DFT results

According to DFT (r2SCAN), NiAs-type MoN in P6<sub>3</sub>/mmc has a D(E) averaged from about 0.2 eV below to about 0.2 eV above E<sub>F</sub> of 0.446 states/eV per atom and a Fermi velocity averaged over the Fermi surface of 7.379 10⁵ m/s.

According to DFT (PBE), hexagonal CuKSe in P6<sub>3</sub>/mmc has a crystallographic density D<sub>x</sub> of 4.01 g cm⁻³ and an atomization energy per atom of 3.02 eV atom⁻¹.

At the WC level, BaSrO2 in P4/mmm shows a computed smallest direct gap of 2.250 eV.

According to DFT (PBEsol), SrAgBi2O6 in Cmmm has a V/N of 15.6 Å³ per atom.

At the hybrid DFT (HSE06) level, Li3La3Sb4 in I-43d shows a computed direct gap E<sub>g</sub>^dir of 0.62 eV.

At the DFT (PBE) level, NbWMo2Ge4Si4 in P1 shows a crystallographic density D<sub>x</sub> of 8.164 g cm⁻³, an average nearest-neighbour interatomic distance of 2.657 Å, a lattice parameter a of 4.699 Å, a cell length b of 6.575 Å, a length of lattice vector c of 6.627 Å and a mean interatomic distance between tungsten and its 10 nearest neighbouring atoms of 2.701 Å.

According to hybrid DFT (HSE06), alpha-CaF<sub>2</sub> (-1.5% equibiaxial strain in (001)) has a computed smallest direct gap of 9.824 eV. Measurements on unstrained CaF2 (Fm-3m) find a smallest direct gap of 12.1 eV (far-UV reflectance).

According to PBEsol on HSE06 bands+SOC, rhombohedral GaBP<sub>2</sub> in R3m (shear strain of +5.4% between the [0001] and [1-100] directions) has an isotropically averaged electron mobility μ<sub>e</sub> at 300 K of 451.0 cm² V⁻¹ s⁻¹ and a p-type carrier mobility at 300 K (orientational average) of 524.8 cm² V⁻¹ s⁻¹.

At the r2SCAN+rVV10 level, Ag₂BeBr₄ in I4̄2m, tetragonal shows a V/N of 28.1 Å³ per atom.

At the DFT (r2SCAN) level, tetragonal AlPtMn<sub>2</sub> in I4/mmm shows a degree of current spin polarization (negative when minority-spin dominated) of 0.0 %, a lowest Drude plasma frequency in any crystal direction of 3.21 eV, a largest principal value of the plasma frequency tensor of 4.58 eV, a resistivity–mean free path product of 14.9 10⁻¹⁶ Ω m², a ρλ along the best axis of 12.8 10⁻¹⁶ Ω m² and a ρ<sub>0λ</sub> along the worst transport axis of 22.3 10⁻¹⁶ Ω m².

According to DFT (r2SCAN), KCuThTeS2 in Cmcm (gap: HSE06, wavelength: 589, thickness: 500) has a computed Kane energy at the minimum direct band gap of 0.00 eV.

According to VASP (PBEsol with hybrid band edges), GaSb doped with zinc (10^19.65 cm⁻³) and tellurium (10^17.55 cm⁻³) and annealed at 400 °C following growth at 525 °C in 10^−1 bar of hydrogen with anion share 1 has a log₁₀ of the valence-band hole concentration in cm⁻³ of 19.65, a log₁₀(compensating charge density/cm⁻³) of 17.23, a solid solubility as log10(atoms/cm³) of 20.35 and a supersaturation expressed as a chemical potential difference of -0.257 eV.

At the PET-OMAD-S (machine-learned potential) level, rhombohedral Zr<sub>2</sub>LuB<sub>6</sub> in R-3m shows a shear sound speed (polycrystalline) of 5.080 km/s and a Debye characteristic temperature from elastic data of 766.4 K.

According to DFT (r2SCAN), hexagonal Ga<sub>3</sub>Au<sub>2</sub>Y in P6/mmm has an enthalpy of formation of -0.46 eV atom⁻¹.

According to DFT (r2SCAN), cubic Zr<sub>3</sub>Si in Pm-3n has a crystallographic density D<sub>x</sub> of 6.24 g cm⁻³, an atomization energy per atom of 5.79 eV atom⁻¹ and a D(E<sub>F</sub>) of 1.12 per eV per atom.

According to r2SCAN+rVV10, tetragonal CdPd<sub>5</sub>As in P4/mmm has a crystallographic density D<sub>x</sub> of 10.63 g cm⁻³, an energy above the convex hull of competing phases of 75 meV/atom, an atomization energy per atom of 4.14 eV atom⁻¹ and a D(E<sub>F</sub>) of 0.36 per eV per atom.

According to hybrid DFT (HSE06), monoclinic SnYF<sub>7</sub> in P2<sub>1</sub>/c has a computed direct gap E<sub>g</sub>^dir of 7.67 eV and a computed fundamental gap including spin–orbit effects of 7.67 eV.

At the PBE+D3(BJ) level, a sheet of SnGeS2Se2 in Pm (1 layer) shows an energy of cleavage of 0.35 J/m2.

According to r2SCAN+rVV10, orthorhombic As<sub>2</sub>O<sub>3</sub> in Fdd2 has a crystallographic density D<sub>x</sub> of 3.74 g cm⁻³, an energy above the convex hull of competing phases of 24 meV/atom and an atomization energy per atom of 4.21 eV atom⁻¹. Experimentally, As2O3 (arsenolite (cubic), Fd-3m) has a density of 3.865 g/cm³ (298 K). Experimentally, As2O3 (phase not stated) has a cohesive energy of 4.16 eV per atom (heats of formation).

At the GW (G0W0@PBEsol) level, 3C-SiC in F-43m (under 10 GPa) shows a computed energy band gap of 2.22 eV. In experiments on SiC (3C, F-43m) at ambient pressure, the band gap is 2.39 eV.

At the DFT (r2SCAN) level, tetragonal CrYP in P4/nmm shows a maximum on-site magnetic moment of 3.23 Bohr magnetons, a spontaneous magnetization of 0.00 T, a magnitude of the spin polarization at the Fermi level of 0.0 % and an energy of the lowest non-ferromagnetic order relative to the ferromagnetic state of -403.9 meV per magnetic atom.

According to PBEsol with the coupling to phonons, B2 AlPd has a γ of 2.12 mJ/(mol K²).

According to rev-vdW-DF2, a two-dimensional crystal of rhombohedral GaFeCl<sub>6</sub> in R3 (2L) (remark: doubtful: the run may have ended in a false, metastable or unconverged electronic or spin state) has an energy of cleavage of 0.23 J/m2.

According to hybrid DFT (HSE06), Ag2SeO4 in Fddd has a V/N of 15.3 Å³ per atom. Experimentally, Ag2SeO4 (Fddd) has a volume of 14.60 Å³/atom (diffraction).

At the DFT (r2SCAN) level, tetragonal PdCo<sub>2</sub>Zr<sub>3</sub> in P4/mmm shows an enthalpy of formation of -0.41 eV atom⁻¹.

At the DFT (PBEsol) level, rhombohedral KO<sub>3</sub>Br in R3m (+3.6% equibiaxial strain in (0001)) shows a V/N of 17.2 Å³ per atom. Experiment gives unstrained KO3Br (R3m) a volume of 16.95 Å³/atom (diffraction).

At the a learned potential, quasi-harmonic to first order, on a structure that the potential relaxed and DFT didn't level, NaBaSi2O6 in Fm-3m shows an α<sub>L</sub> (directional avg., 300 K, ML potential) of 13.0 ppm/°C, a linear thermal expansivity α averaged over 300–1000 K with a machine-learned force field of 15.2 ppm/°C, a mean Grüneisen constant at 300 K using a machine-learned force field of 2.47, a (∂P/∂T)_V at 300 K from a machine-learned interatomic potential of 8.09 MPa/K, an a-axis CTE at 300 K (MLIP) of 13.0 ppm/°C and a linear thermal expansion coefficient along the b axis at 300 K from a machine-learned potential of 13.0 ppm/°C.

At the DFT (r2SCAN) level, Dy3MgBi4 in R3m shows a crystallographic density D<sub>x</sub> of 9.14 g cm⁻³, an energy above the convex hull of competing phases of 47 meV/atom and a D(E<sub>F</sub>) of 0.18 per eV per atom.

At the DFT (LDA) level, a sheet of Ge2TeS shows an E<sub>mix</sub> (reference: GeTe and GeS sheets of the same type) of 30.00 meV/atom.

At the DFT (r2SCAN) level, zircon-type VHoO<sub>4</sub> shows a crystallographic density D<sub>x</sub> of 5.92 g cm⁻³ and an energy above the convex hull of competing phases of -195 meV/atom.

At the GW (G0W0@r2SCAN) level, triclinic SrPF<sub>7</sub> in P-1 (start: r²SCAN) shows a computed energy band gap of 11.96 eV.

At the r2SCAN+U level, orthorhombic Mn<sub>2</sub>CsF<sub>6</sub> in Imma shows a crystallographic density D<sub>x</sub> of 3.97 g cm⁻³ and an energy above the convex hull of competing phases of -11 meV/atom.